First-principles data

Crystal & Space group & Functional & Remark & Result & observed \\
\hline
CaRh6As4 & P-6m2, #187 & r²SCAN & - & elastic stiffness C11 292 GPa; elastic stiffness C12 129 GPa; elastic stiffness C13 144 GPa; elastic stiffness C33 254 GPa; elastic stiffness C44 57.7 GPa & - \\
Cu8GeS6 & Pmn21, #31 & r²SCAN & - & elastic stiffness C11 123 GPa; elastic stiffness C12 57.0 GPa; elastic stiffness C13 68.6 GPa; elastic stiffness C22 87.7 GPa; elastic stiffness C23 51.2 GPa; elastic stiffness C33 82.8 GPa & - \\
Zn4MnTe5 & Cm & r2SCAN+rVV10 and PBEsol+U & - & elastic stiffness C11 88.2 GPa; elastic stiffness C12 27.7 GPa; elastic stiffness C13 35.2 GPa; elastic stiffness C22 83.2 GPa; elastic stiffness C23 37.6 GPa; elastic stiffness C33 79.0 GPa & - \\
Sc2IrCuIn4 & Amm2, #38 & r²SCAN & - & elastic stiffness C44 35.9 GPa; elastic stiffness C55 56.4 GPa; elastic stiffness C66 75.4 GPa & - \\
Ta2GaC & R-3m & r²SCAN & - & elastic stiffness C11 336 GPa; elastic stiffness C12 118 GPa; elastic stiffness C13 136 GPa; elastic stiffness C33 300 GPa; elastic stiffness C44 35.7 GPa; elastic stiffness C14 -0.6 GPa & - \\
PtGeS4 & C2/m, #12 & r2SCAN+rVV10 & - & elastic stiffness C44 74.5 GPa; elastic stiffness C55 19.0 GPa; elastic stiffness C66 13.0 GPa; elastic stiffness C15 -1.9 GPa; elastic stiffness C25 -4.0 GPa; elastic stiffness C35 -28.1 GPa & - \\
ordered SrMg0.5Zn1.5 & Imm2, #44 & r²SCAN & - & elastic stiffness C11 41.4 GPa; elastic stiffness C12 26.0 GPa; elastic stiffness C13 28.8 GPa; elastic stiffness C22 43.9 GPa; elastic stiffness C23 29.7 GPa; elastic stiffness C33 52.7 GPa & - \\
Li6Zr2O7 & C2/c & r²SCAN & - & elastic stiffness C44 63.7 GPa; elastic stiffness C55 59.8 GPa; elastic stiffness C66 76.3 GPa; elastic stiffness C15 1.2 GPa; elastic stiffness C25 -0.4 GPa; elastic stiffness C35 3.4 GPa & - \\
YRhGe3 & I4mm, #107 & r²SCAN & - & elastic stiffness C11 169 GPa; elastic stiffness C12 75.5 GPa; elastic stiffness C13 81.7 GPa; elastic stiffness C33 171 GPa; elastic stiffness C44 36.5 GPa; elastic stiffness C66 38.7 GPa & - \\
MnAgAu4Al2 & R-3m, #166 & r²SCAN & - & elastic stiffness C11 182 GPa; elastic stiffness C12 117 GPa; elastic stiffness C13 96.5 GPa; elastic stiffness C33 194 GPa; elastic stiffness C44 18.2 GPa; elastic stiffness C14 -20.7 GPa & - \\
Cu5Al6 & Immm & r²SCAN & - & elastic stiffness C11 233 GPa; elastic stiffness C12 113 GPa; elastic stiffness C13 38.7 GPa; elastic stiffness C22 149 GPa; elastic stiffness C23 112 GPa; elastic stiffness C33 214 GPa & - \\
NbNiPd & Cmcm, #63 & r²SCAN & - & elastic stiffness C11 285 GPa; elastic stiffness C12 182 GPa; elastic stiffness C13 147 GPa; elastic stiffness C22 329 GPa; elastic stiffness C23 141 GPa; elastic stiffness C33 373 GPa & - \\
MnIrGe & P-62m, #189 & r²SCAN & - & elastic stiffness C11 289 GPa; elastic stiffness C12 176 GPa; elastic stiffness C13 120 GPa; elastic stiffness C33 173 GPa; elastic stiffness C44 75.4 GPa & - \\
GdTa4O12 & Pm & r²SCAN & - & elastic stiffness C44 54.8 GPa; elastic stiffness C55 118 GPa; elastic stiffness C66 52.0 GPa; elastic stiffness C15 -12.0 GPa; elastic stiffness C25 -6.4 GPa; elastic stiffness C35 -30.0 GPa & - \\
BiVO4 & Pnna & r²SCAN & elastically unstable & elastic stiffness C44 51.9 GPa; elastic stiffness C55 -8.9 GPa; elastic stiffness C66 27.8 GPa & - \\
CaCuSbTe3 & P21/m, #11 & r2SCAN+rVV10 & - & elastic stiffness C46 2.1 GPa & - \\
Y2Al2Sn & Cmmm & r²SCAN & - & elastic stiffness C11 152 GPa; elastic stiffness C12 41.1 GPa; elastic stiffness C13 52.3 GPa; elastic stiffness C22 103 GPa; elastic stiffness C23 41.9 GPa; elastic stiffness C33 96.2 GPa & - \\
Sr2LaInSe4 & P2/m, #10 & r2SCAN+rVV10 & - & elastic stiffness C46 13.6 GPa & - \\
La4PtSn3 & Pmm2, #25 & r²SCAN & - & elastic stiffness C11 83.6 GPa; elastic stiffness C12 49.0 GPa; elastic stiffness C13 43.8 GPa; elastic stiffness C22 94.8 GPa; elastic stiffness C23 44.4 GPa; elastic stiffness C33 99.0 GPa & - \\
YAg2SnS4 & P2/m, #10 & r²SCAN & - & elastic stiffness C46 -4.3 GPa & - \\
Sr2PdCuGa4 & Amm2, #38 & r²SCAN & - & elastic stiffness C44 16.8 GPa; elastic stiffness C55 21.9 GPa; elastic stiffness C66 48.0 GPa & - \\
Hf3Mn2Ga & P4/mmm, #123 & r²SCAN & - & elastic stiffness C11 273 GPa; elastic stiffness C12 87.1 GPa; elastic stiffness C13 101 GPa; elastic stiffness C33 237 GPa; elastic stiffness C44 66.6 GPa; elastic stiffness C66 72.8 GPa & - \\
Ba3Cu2As4 & C2/m, #12 & r2SCAN+rVV10 & - & elastic stiffness C11 91.2 GPa; elastic stiffness C12 27.6 GPa; elastic stiffness C13 26.8 GPa; elastic stiffness C22 128 GPa; elastic stiffness C23 36.9 GPa; elastic stiffness C33 76.1 GPa & - \\
zincblende GaN & F-43m, #216 & r²SCAN & - & elastic stiffness C11 285 GPa; elastic stiffness C12 153 GPa; elastic stiffness C44 162 GPa & C11 = 285 GPa (4.7 K, picosecond acoustics); GaN (F-43m): C12 = 149 GPa (film, 515 nm, 295 K, surface Brillouin scattering), C44 = 157.7 GPa (film, 515 nm, 295 K, surface Brillouin scattering) \\